## monoclinic SnGeS4 in #10
LDA results
calculated band gap: 0.66 eV

## monoclinic ZrInCl4F in #12
r²SCAN results
calculated band gap: 2.67 eV

## elpasolite BiNaRb2F6
HSE06 results
calculated band gap: 6.43 eV

## tetragonal Tl2TeBr2Cl4 in #87
r²SCAN+rVV10 results
calculated band gap: 2.43 eV

## tetragonal LiKSe in #129, +1.5% (110) biaxial strain
HSE06 results
calculated band gap: 3.54 eV

## orthorhombic strontium bromide in #62
HSE06 results
calculated band gap: 5.69 eV

## hexagonal OsLa in #194
r²SCAN+rVV10 results
calculated band gap: 0.00 eV

## rock-salt calcium selenide in #225, under 4 GPa
PBE+D3(BJ) results
calculated band gap: 1.78 eV
experiment: CaSe (NaCl type, Fm-3m) at ambient pressure: band gap 3.85 eV (single crystal, 2 K, indirect, X conduction band to Gamma valence band)

## cadmium(II) bromide, two-dimensional crystal, bilayer, 180° twist, Br on top of Br
GLLB-SC results
calculated band gap: 5.25 eV

## zinc-blende AlP in F-43m
GW (G0W0@PBE) results
calculated band gap: 2.34 eV
experiment: band gap 2.45 eV (300 K, indirect absorption edge)

## hexagonal ZrHf3N4 in #187
LDA results
calculated band gap: 0.00 eV

## trigonal Sc2O2Se in #164, start: r²SCAN
GW (G0W0@r²SCAN) results
calculated band gap: 2.79 eV

## orthorhombic arsenic(III) fluoride in #19
r²SCAN+rVV10 results
calculated band gap: 5.97 eV

## Li4VO4F in P21
HSE06 results
calculated band gap: 5.87 eV

## L12 scandium trialuminide
PBE+SOC results
calculated band gap: 0.00 eV

## rock-salt NaF in Fm-3m, -2% uniaxial strain along [110]
PBE results
calculated band gap: 6.10 eV
experiment: unstrained NaF (Fm-3m): optical gap 10.71 eV

## orthorhombic magnesium orthostannate in #65
HSE06 results
calculated band gap: 4.83 eV

## trigonal CuInS2 in #156
LAK results
calculated band gap: 0.82 eV
experiment: CuInS2 (chalcopyrite): band gap 1.5 eV (direct, rounded value)

## MgHfF6 in P312
PBE0 results
calculated band gap: 10.75 eV

## stannite CZGSe in #121
B3LYP results
calculated band gap: 0.94 eV
experiment: Cu2ZnGeSe4 (phase not stated): band gap 1.6 eV (direct)

## rock-salt cesium fluoride in #225
WC results
calculated band gap: 5.46 eV
experiment: band gap 9.9 eV (rocksalt)

## rhombohedral Zn2Ba3As2O2 in #166
G0W0 with spin-orbit coupling results
calculated band gap: 1.05 eV

## trigonal CoNi2Cl6 in #162
PBE results
calculated band gap: 0.59 eV

## tetragonal calcium acetylide in #139, under 15 GPa
HSE06@PBE results
calculated band gap: 1.57 eV

## monoclinic CuAgS4 in #10
r²SCANh results
calculated band gap: 0.00 eV

## shcherbinaite (vanadium(V) oxide)
DD-RSH-CAM results
calculated band gap: 4.77 eV
experiment: band gap 2.34 eV

## 3C-SiC in F-43m, (110) surface, 9.3 Å film, hydrogen-capped
optB88-vdW results
calculated band gap: 2.19 eV
experiment: bulk SiC (F-43m): band gap 2.3 eV

## Li5BiSe4 in Immm
G0W0 with spin-orbit coupling results
calculated band gap: 2.00 eV

## rhombohedral CoZnLa2O6 in #148
r²SCAN+U results
calculated band gap: 1.59 eV

## rhombohedral Mn2SeS in #166
r²SCAN+rVV10 results
calculated band gap: 1.47 eV

## tetragonal BTO in #99
GW (G0W0@PBE) results
calculated band gap: 3.32 eV
experiment: band gap 3.2 eV

## trigonal Co2MgLiP2 in #164
PBE results
calculated band gap: 0.00 eV